Calculated properties

According to r2SCAN, vacancy-ordered double perovskite Cs2TeCl6 (111) (space group Fm-3m, no. 225) (12.0 Å slab) has a surface electron affinity (EA) of 3.22 eV.
At the HSE06 level, Ba8In8O19 (110) (space group Cm, no. 8) (terminated by Ba over O and In2O3, from the bulk band edges) shows a surface electron affinity (EA) of 1.67 eV.
According to HSE06, GaGeAsS (0001) (space group P3m1, no. 156) (terminated by As over Ge, from the bulk band edges) has a surface electron affinity (EA) of 4.00 eV.
At the HSE06 level, Ca2CoWO6 (10-1) (space group P2_1/c, no. 14) (terminated by O over O, from the bulk band edges) shows a surface electron affinity (EA) of 3.28 eV.
According to HSEsol, a nanosheet of Li2PdBr6 (space group P-31m, no. 162) (thickness of 4 layers) has a surface electron affinity (EA) of 5.73 eV.
At the r2SCAN level, melilite-type Sr2ZnGe2OS6 (100) (terminated by S over Sr, from the bulk band edges) shows a surface electron affinity (EA) of 4.19 eV.
According to r2SCAN, the (010) surface of La2MgIrO6 (space group P21/c) (ending in half a plane of O over half a plane of O, La, O, MgIr, O, La and 2 O, from the bulk band edges) has a surface electron affinity (EA) of 4.12 eV.
According to r²SCAN+U, La2MgVO6 (0001) (space group R-3, no. 148) (terminated by LaO3 over V, from the bulk band edges) has a surface electron affinity (EA) of 2.53 eV.
At the HSE06 level, the (100) surface of Ba2In2O5 (space group Pmm2) (ending in In2O3 over Ba2O2, from the bulk band edges) shows a surface electron affinity (EA) of 3.78 eV.
In the lab, MoTe2 (P63/mmc) shows a surface electron affinity of 4.14 eV (film, 5.6 nm, UPS valence edge combined with the Tauc gap). According to HSE06, MoTe2 (0001) (space group P-6m2, no. 187) (terminated by Te over Mo, from the bulk band edges) has a surface electron affinity (EA) of 3.74 eV.
According to HSE06, La3CrN5 (100) (space group I4/mcm, no. 140) (terminated by La over 2 N, from the bulk band edges) (remark: The ionisation energy lies outside the usual range, so it may be wrong) has a surface electron affinity (EA) of 0.76 eV.
According to HSE06, In2AlN3 (100) (space group I-4m2, no. 119) (8.4 Å slab) has a surface electron affinity (EA) of 4.20 eV.
According to r2SCAN, ordered Sr0.5Ca0.5F2 (0001) (space group R-3m, no. 166) (terminated by F over Ca, from the bulk band edges) has a surface electron affinity (EA) of 0.80 eV.
At the PBEsol level, BaBF5 (100) (space group Pmn2_1, no. 31) (9.9 Å slab) shows a surface electron affinity (EA) of 1.34 eV.
According to HSE06, the (0001) surface of RbYTe2 (space group P63/mmc) (ending in half a plane of Rb over Te, from the bulk band edges) (remark: The ionisation energy lies outside the usual range, so it may be wrong) has a surface electron affinity (EA) of -0.08 eV.
At the HSE06 level, orthorhombic SrZrO3 (100) (space group Pnma, no. 62) (terminated by 2 O over SrO, from the bulk band edges) shows a surface electron affinity (EA) of 1.91 eV.
At the r2SCAN level, the (001) facet of Zn2MoO4(TeO3) (space group P2_1, no. 4) (terminated by ZnO over O, from the bulk band edges) shows a surface electron affinity (EA) of 3.68 eV.
According to r²SCAN+U, Cs3NiF7 (210) (space group P4/mbm, no. 127) (terminated by Cs over CsF (out of CsNiF), F and 2 F, from the bulk band edges) has a surface electron affinity (EA) of 4.62 eV.
According to HSE06, the (0001) surface of Bi4SnTe7 (space group P-3m1) (ending in Te over Bi, Te and Bi, from the bulk band edges) has a surface electron affinity (EA) of 4.39 eV.
At the HSE06 level, Na2H4Te2O7 (010) (space group P-1, no. 2) (terminated by H over H, O, HO and H, from the bulk band edges) shows a surface electron affinity (EA) of 0.80 eV.
According to HSE06, the (010) surface of 2-MnP4 (space group P-1) (ending in P over P and Mn, from the bulk band edges) has a surface electron affinity (EA) of 4.66 eV.
According to HSE06, CrP4 (13-1) (space group C2/c, no. 15) (terminated by P over 2 P, from the bulk band edges) has a surface electron affinity (EA) of 4.36 eV.
According to BEEF-vdW, a nanosheet of VOF2 (space group Imm2, no. 44) (thickness of 2 layers) has a surface electron affinity (EA) of 6.13 eV.
According to r²SCAN+SOC, CsClF (110) (space group I4/mmm, no. 139) (6.0 Å slab) has a surface electron affinity (EA) of 2.50 eV.
At the HSE06+D3 level, a nanosheet of WMoSSe3 (space group P2_1/m, no. 11) (thickness of 2 layers) shows a surface electron affinity (EA) of 3.50 eV.
According to r2SCAN, Li2NbF6 (10-11) (space group P-31m, no. 162) (terminated by F over F and Li, from the bulk band edges) has a surface electron affinity (EA) of 4.38 eV.
At the r²SCAN+U level, BaNi2(AsO4)2 (01-15) (space group R-3, no. 148) (terminated by O over O, from the bulk band edges) shows a surface electron affinity (EA) of 3.88 eV.
According to r²SCAN+rVV10, Cs2HgI4 (10-1) (space group P2_1/m, no. 11) (terminated by Cs over I, from the bulk band edges) has a surface electron affinity (EA) of 3.11 eV.
At the HSE12s level, a nanosheet of Cu2TiTe3 (space group P2_1/m, no. 11) (thickness of 2 layers) (remark: doubtful) shows a surface electron affinity (EA) of 4.27 eV.
At the r2SCAN level, the (100) surface of Ba2PtHfO6 (space group Fm-3m) (ending in Ba2O2 over PtHfO4, from the bulk band edges) shows a surface electron affinity (EA) of 0.78 eV.
According to HISS, MgCd2ZnS4 (11-20) (space group R3m, no. 160) (6.0 Å slab) has a surface electron affinity (EA) of 3.32 eV.
According to SCAN, the (010) surface of Mg2CdS2Se (space group Cmc21) (10.7 Å film) has a surface electron affinity (EA) of 3.55 eV.